DFT results

Crystal & Space group & Method & Remark & Result & experiment \\
\hline
cubic Hf$_2$CrMn & Fm-3m & HSE06 & - & elastic constant C44 74.19 GPa; largest spin moment on one atom 3.446 μB; Poisson's ratio (Hill average) 0.247; longitudinal speed of sound in a polycrystal 4.654 km/s; transverse speed of sound in a polycrystal 2.697 km/s; elastic Debye temperature 345.4 K & - \\
hexagonal PuIr$_3$B$_2$ & P6/mmm & MACE-MPA-0 (machine-learned potential) & - & elastic constant C44 150.4 GPa; Poisson's ratio (Hill average) 0.286; longitudinal speed of sound in a polycrystal 5.183 km/s; transverse speed of sound in a polycrystal 2.836 km/s; elastic Debye temperature 394.5 K & - \\
tetragonal ZrTaNb$_2$N$_4$ & P4mm & PET-OMat-S (machine-learned potential) & - & elastic constant C44 50.96 GPa; Poisson's ratio (Hill average) 0.336; longitudinal speed of sound in a polycrystal 6.651 km/s; transverse speed of sound in a polycrystal 3.307 km/s; elastic Debye temperature 493.2 K & - \\
tetragonal ZrTi$_2$Ru & P4/mmm & PET-OMat-S (machine-learned potential) & - & elastic constant C44 57.82 GPa; Poisson's ratio (Hill average) 0.305; longitudinal speed of sound in a polycrystal 5.497 km/s; transverse speed of sound in a polycrystal 2.913 km/s; elastic Debye temperature 374.9 K & - \\
TiHf2S4Se2 & P-3m1 & rVV10 & - & elastic constant C44 10.83 GPa; Poisson's ratio (Hill average) 0.242 & - \\
Mg2Mn2SeTe3 & P-4m2 & PET-OMat-S (machine-learned potential) & not the ground state & elastic constant C44 15.67 GPa; Poisson's ratio (Hill average) 0.370; longitudinal speed of sound in a polycrystal 3.613 km/s; transverse speed of sound in a polycrystal 1.641 km/s; elastic Debye temperature 174.2 K & - \\
RbLa2TlSe4 & P-6m2 & PET-OMAD-S (machine-learned potential) & - & elastic constant C44 19.46 GPa; Poisson's ratio (Hill average) 0.330; longitudinal speed of sound in a polycrystal 2.954 km/s; transverse speed of sound in a polycrystal 1.487 km/s; elastic Debye temperature 156.6 K & - \\
WMoAl2N4 & P3m1 & PET-MAD-S 1.6 (machine-learned potential) & - & elastic constant C44 45.40 GPa; Poisson's ratio (Hill average) 0.352; longitudinal speed of sound in a polycrystal 6.751 km/s; transverse speed of sound in a polycrystal 3.229 km/s; elastic Debye temperature 483.6 K & - \\
cubic Ag$_3$TlHfS$_4$ & P-43m & BEEF-vdW & - & elastic constant C44 2.26 GPa; Poisson's ratio (Hill average) 0.415; longitudinal speed of sound in a polycrystal 2.561 km/s; transverse speed of sound in a polycrystal 0.974 km/s; elastic Debye temperature 107.2 K & - \\
trigonal Ta$_4$W$_2$Mo$_3$ & P-3m1 & PET-MAD-S 1.6 (machine-learned potential) & - & elastic constant C44 74.36 GPa; Poisson's ratio (Hill average) 0.316; longitudinal speed of sound in a polycrystal 4.266 km/s; transverse speed of sound in a polycrystal 2.212 km/s; elastic Debye temperature 288.4 K & - \\
tetragonal Ba$_4$SrAu$_2$S$_8$ & I4/mmm & PBEsol & - & elastic constant C44 21.50 GPa; highest zone-centre vibration of the computed cell 318.2 cm⁻¹; Poisson's ratio (Hill average) 0.304; longitudinal speed of sound in a polycrystal 3.825 km/s; transverse speed of sound in a polycrystal 2.030 km/s; elastic Debye temperature 227.8 K & - \\
tetragonal Ta$_2$MoCo$_6$Al$_3$ & P4/mmm & MACE-MPA-0 (machine-learned potential) & - & elastic constant C44 92.30 GPa; Poisson's ratio (Hill average) 0.321; longitudinal speed of sound in a polycrystal 5.872 km/s; transverse speed of sound in a polycrystal 3.014 km/s; elastic Debye temperature 430.0 K & - \\
tetragonal HfZr$_3$Zn$_2$ & P4mm & PET-OMat-S (machine-learned potential) & - & elastic constant C44 66.15 GPa; Poisson's ratio (Hill average) 0.317; longitudinal speed of sound in a polycrystal 4.308 km/s; transverse speed of sound in a polycrystal 2.229 km/s; elastic Debye temperature 272.1 K & - \\
RbMgNaTe2 & I-4m2 & PET-MAD-S 1.6 (machine-learned potential) & - & elastic constant C44 3.62 GPa; Poisson's ratio (Hill average) 0.302; longitudinal speed of sound in a polycrystal 2.776 km/s; transverse speed of sound in a polycrystal 1.477 km/s; elastic Debye temperature 150.5 K & - \\
trigonal CrTiSi$_3$C$_5$ & P3m1 & PBEsol & - & elastic constant C44 48.25 GPa; largest spin moment on one atom 1.681 μB; Poisson's ratio (Hill average) 0.312; longitudinal speed of sound in a polycrystal 9.267 km/s; transverse speed of sound in a polycrystal 4.845 km/s; elastic Debye temperature 726.2 K & - \\
defect chalcopyrite HgAl$_2$Se$_4$ & I-4 & PET-OMAD-S (machine-learned potential) & - & elastic constant C44 27.94 GPa; highest zone-centre vibration of the computed cell 369.9 cm⁻¹; Poisson's ratio (Hill average) 0.268; longitudinal speed of sound in a polycrystal 3.393 km/s; transverse speed of sound in a polycrystal 1.911 km/s; elastic Debye temperature 215.7 K & - \\
In2Al2AsSb3 & R3m & PBEsol & - & elastic constant C44 21.97 GPa; Poisson's ratio (Hill average) 0.290; Vickers hardness (empirical estimate) 3.691 GPa; longitudinal speed of sound in a polycrystal 4.069 km/s; transverse speed of sound in a polycrystal 2.214 km/s; elastic Debye temperature 236.3 K & - \\
hcp aluminum & P6$_3$/mmc & EAM (force field) & - & elastic constant C44 16.08 GPa; Poisson's ratio (Hill average) 0.363; longitudinal speed of sound in a polycrystal 6.574 km/s; transverse speed of sound in a polycrystal 3.045 km/s; elastic Debye temperature 397.3 K & Al (Fm-3m): longitudinal speed of sound = 6.42 km/s (approximate), Debye temperature = 420 K (approximate value); Al (face-centered cubic, Fm-3m): Poisson's ratio = 0.34; Al (phase not stated): transverse speed of sound = 3.04 km/s (rolled, isotropic) \\
rhombohedral RuGaCl$_6$ & R-3 & SevenNet-l3i5 (machine-learned potential) & - & elastic constant C44 28.11 GPa; Poisson's ratio (Hill average) 0.239; longitudinal speed of sound in a polycrystal 4.341 km/s; transverse speed of sound in a polycrystal 2.541 km/s; elastic Debye temperature 301.1 K & - \\
fcc elemental silver & - & PBEsol & - & elastic constant C44 53.59 GPa; Poisson's ratio (Hill average) 0.365; longitudinal speed of sound in a polycrystal 3.920 km/s; transverse speed of sound in a polycrystal 1.807 km/s; elastic Debye temperature 237.4 K & C44 = 46.1 GPa (single crystal), Poisson's ratio = 0.38 (fcc), longitudinal speed of sound = 3640 m/s, transverse speed of sound = 1.61 km/s (isotropic), Debye temperature = 225 K (compiled low-temperature limit) \\
tetragonal CsLiCdSe$_2$ & I-4m2 & MACE-MPA-0+D3(BJ) (machine-learned potential) & - & elastic constant C44 13.65 GPa; Poisson's ratio (Hill average) 0.246; longitudinal speed of sound in a polycrystal 2.975 km/s; transverse speed of sound in a polycrystal 1.725 km/s; elastic Debye temperature 187.7 K & - \\
trigonal Hg$_3$Zn$_3$SSe$_5$ & P3m1 & PBEsol & - & elastic constant C44 16.28 GPa; Poisson's ratio (Hill average) 0.352; longitudinal speed of sound in a polycrystal 3.495 km/s; transverse speed of sound in a polycrystal 1.669 km/s; elastic Debye temperature 191.0 K & - \\
tetragonal Hf$_6$TiN$_7$ & I4/mmm & MACE-MPA-0 (machine-learned potential) & - & elastic constant C44 110.4 GPa; Poisson's ratio (Hill average) 0.296 & - \\
hexagonal TaIrAl & P-62m & SevenNet-0 (machine-learned potential) & - & elastic constant C44 46.74 GPa; Poisson's ratio (Hill average) 0.415; longitudinal speed of sound in a polycrystal 4.120 km/s; transverse speed of sound in a polycrystal 1.570 km/s; elastic Debye temperature 211.2 K & - \\
rhombohedral CdTl$_4$P$_4$Se & R3m & PET-MAD-S 1.6 (machine-learned potential) & - & elastic constant C44 16.79 GPa; Poisson's ratio (Hill average) 0.325; longitudinal speed of sound in a polycrystal 3.458 km/s; transverse speed of sound in a polycrystal 1.762 km/s; elastic Debye temperature 193.8 K & - \\
tetragonal CsClF & I4/mmm & PET-MAD-S 1.6 (machine-learned potential) & - & elastic constant C44 6.45 GPa; Poisson's ratio (Hill average) 0.318; longitudinal speed of sound in a polycrystal 3.034 km/s; transverse speed of sound in a polycrystal 1.569 km/s; elastic Debye temperature 170.6 K & - \\
hexagonal Na$_3$Sr$_3$Sb$_2$Bi & P-62m & PET-OMat-S (machine-learned potential) & - & elastic constant C44 22.16 GPa; Poisson's ratio (Hill average) 0.244; longitudinal speed of sound in a polycrystal 3.369 km/s; transverse speed of sound in a polycrystal 1.962 km/s; elastic Debye temperature 202.1 K & - \\
tetragonal Sc$_2$TiGaC & P4/mmm & MACE-MPA-0 (machine-learned potential) & - & elastic constant C44 89.69 GPa; Poisson's ratio (Hill average) 0.186; longitudinal speed of sound in a polycrystal 7.112 km/s; transverse speed of sound in a polycrystal 4.416 km/s; elastic Debye temperature 567.3 K & - \\
trigonal MgAl$_2$TiO$_6$ & P-3m1 & SevenNet-0 (machine-learned potential) & - & elastic constant C44 11.94 GPa; Poisson's ratio (Hill average) 0.244 & - \\
tetragonal Zr$_4$Zn$_3$In & P4/mmm & SevenNet-0 (machine-learned potential) & - & elastic constant C44 41.09 GPa; Poisson's ratio (Hill average) 0.397; longitudinal speed of sound in a polycrystal 4.021 km/s; transverse speed of sound in a polycrystal 1.665 km/s; elastic Debye temperature 207.9 K & - \\
rhombohedral Ni$_3$O$_8$ & R-3 & SevenNet-l3i5 (machine-learned potential) & not the ground state & elastic constant C44 45.29 GPa; Poisson's ratio (Hill average) 0.305; longitudinal speed of sound in a polycrystal 5.955 km/s; transverse speed of sound in a polycrystal 3.153 km/s; elastic Debye temperature 478.9 K & - \\
tetragonal Ni$_2$AgGa & I4/mmm & PET-OMat-S (machine-learned potential) & - & elastic constant C44 60.50 GPa; Poisson's ratio (Hill average) 0.376; longitudinal speed of sound in a polycrystal 4.635 km/s; transverse speed of sound in a polycrystal 2.068 km/s; elastic Debye temperature 293.8 K & - \\